Simulation summary

## delafossite CuGaO2 (R-3m), +1.6% strain along [0001], no Poisson relaxation
r2SCAN meta-GGA results
calculated energy gap: 1.16 eV
measured: unstrained CuGaO2 (R-3m): band gap = 2.55 eV (powder, optical absorption)

## cubic O3Re (Pm-3m), +1.5% [111] uniaxial strain
r2SCAN+D3(BJ)-ATM results
calculated energy gap: 0.00 eV
measured: unstrained O3Re (Pm-3m): band gap = 0 eV (a metal, no gap)

## monoclinic B2Fe2Ga (P2/m)
HSE06 hybrid DFT results
calculated energy gap: 0.00 eV

## monoclinic AsLaP (P21/c)
r2SCAN meta-GGA results
calculated energy gap: 0.21 eV

## Sc2MnCo5B2 (P4/mbm)
r2SCAN meta-GGA results
calculated energy gap: 0.00 eV

## rhombohedral ordered Si0.5Ge0.5SbSe3 (R-3), R-3 ordering, 0% unlike pairs
HSE06+D3 results
calculated energy gap: 0.96 eV

## monoclinic Ba2CeO6U (C2/m)
HSE06 hybrid DFT results
calculated energy gap: 2.72 eV

## Co2HfGe (P63/mmc)
r2SCAN meta-GGA results
calculated energy gap: 0.00 eV

## orthorhombic Al3Ca7N2 (Cmmm)
r2SCAN meta-GGA results
calculated energy gap: 0.00 eV

## orthorhombic ordered PbGe3.5Si0.5 (Imm2)
DFT (PBEsol) results
calculated energy gap: 0.00 eV

## orthorhombic GeO2 (Pmn21)
HSE06 hybrid DFT results
calculated energy gap: 4.10 eV
measured: GeO2 (amorphous): optical gap = 5.63 eV

## trigonal C2TiW (P31m)
HSE06 hybrid DFT results
calculated energy gap: 0.00 eV

## orthorhombic O8PbSiSn2 (Imm2)
HSE06 hybrid DFT results
calculated energy gap: 2.21 eV

## rhombohedral perovskite Br3CsGe, structure relaxed with r2SCAN+rVV10
PBEsol-1/2 results
calculated energy gap: 2.16 eV

## tetragonal Mg2Pt3Ta (P4/mmm)
r2SCAN meta-GGA results
calculated energy gap: 0.00 eV

## AgNaIn2Te4 (I-42m)
GW (G₀W₀@r2SCAN) results
calculated energy gap: 1.21 eV

## orthorhombic Br3ClNa2Pd (Amm2)
GW (G₀W₀@r2SCAN) results
calculated energy gap: 2.99 eV

## Ba2Cu3ScO6 (P4/mmm)
HSE06 hybrid DFT results
calculated energy gap: 2.50 eV

## GaBAs2 (P-4m2), at 6 GPa
DFT-LDA results
calculated energy gap: 0.36 eV

## NaY2AgSe4 (P2/m), at 4 GPa
DD-r2SCANH results
calculated energy gap: 2.63 eV

## rock-salt BaTe (Fm-3m), on the r2SCAN+rVV10 structure
G₀W₀@r2SCAN results
calculated energy gap: 2.98 eV

## orthorhombic FeGeNi14 (Amm2)
HSE06 hybrid DFT results
calculated energy gap: 0.00 eV

## Zr2Ni2InBi (I-42d)
HSE06 hybrid DFT results
calculated energy gap: 0.50 eV

## triclinic PS3Zn (P-1), two-dimensional (2D) nanosheet, N = 2 layers
HISS results
calculated energy gap: 4.67 eV
measured: bulk PS3Zn (C2/m): optical gap = 3.4 eV